Ba₃HfSn₂O₉ (#123); SCAN; average electron effective mass: 0.27 m₀
SnSiO4 (I-4), -3.6% uniaxial strain along [001], other dimensions held; DFT-r2SCAN; average electron effective mass: 0.58 m₀
cubic ZnS, (001) in-plane biaxial strain of +2.4%; r2SCAN+D3(BJ); average electron effective mass: 0.19 m₀; vs experiment: unstrained ZnS (F-43m): electron mass 0.2 m_e (infrared cyclotron resonance in pulsed fields)
elpasolite Cs₂NaYCl₆; DFT-PBE; average electron effective mass: 1.51 m₀
BNO₄ (#82); PBE+D3(BJ) (remark: doubtful); average electron effective mass: 2.13 m₀
HfZr3O8 (P-4m2), -3% biaxial strain in the (001) plane; DFT-PBEsol; average electron effective mass: 0.89 m₀
tetragonal perovskite PbTiO₃; DFT-PBEsol (remark: doubtful); average electron effective mass: 0.80 m₀
CaMg₂N₂ (#164); DFT-PBEsol; average electron effective mass: 0.22 m₀
Sc₂AlN₃ (#139), +3% [001] uniaxial strain; revPBE; average electron effective mass: 0.22 m₀
ordered ZnS₀.₅Te₀.₅ (#115), (001) in-plane biaxial strain of +3.6%, no out-of-plane cell relaxation; optB86b-vdW; average electron effective mass: 0.10 m₀
wurtzite GeC (P63mc); DFT-PBEsol; average electron effective mass: 0.33 m₀
cubic BAs (F-43m); DFT-PBE (remark: doubtful); average electron effective mass: 0.29 m₀
Ca₂MnZnSb₂F₂ (#160); DFT-r2SCAN; average electron effective mass: 1.18 m₀
ZnCdC₂O₆ (#148); PBEsol+D3(BJ); average electron effective mass: 0.70 m₀
ordered Cd₀.₅Zn₀.₅Se (#115); DFT (LDA); average electron effective mass: 0.06 m₀
stishovite (SiO₂); DFT-PBEsol; average electron effective mass: 0.43 m₀; vs experiment: SiO2 (amorphous): electron mass 0.5 m_e (film, tunnelling effective mass, thermally grown thin oxide, Fowler-Nordheim tunnelling)
Sc₂BiAlO₆ (#187); DFT-PBEsol; average electron effective mass: 0.68 m₀
3C-SiC (#216), (110) in-plane biaxial strain of +4.5%, no out-of-plane cell relaxation; DFT-PBE; average electron effective mass: 0.30 m₀; vs experiment: unstrained SiC (3C, F-43m): electron mass 0.32 m_e (conductivity)
wurtzite AlN; DFT-PBEsol; average electron effective mass: 0.30 m₀
CuTe₂Cl (#14); r2SCAN+rVV10; average electron effective mass: 0.72 m₀
2H-LiNbS₂; r2SCAN+D4; average electron effective mass: 0.62 m₀
Pb₂ZrSnO₆ (#38), (100) in-plane biaxial strain of -1.5%; DFT-PBEsol; average electron effective mass: 0.31 m₀
MgZnSSe (P3m1), at 1.5 GPa; DFT-PBEsol; average electron effective mass: 0.17 m₀
2H-SnS₂ (#164), (0001) in-plane biaxial strain of -3%; r2SCAN+D3(BJ); average electron effective mass: 0.42 m₀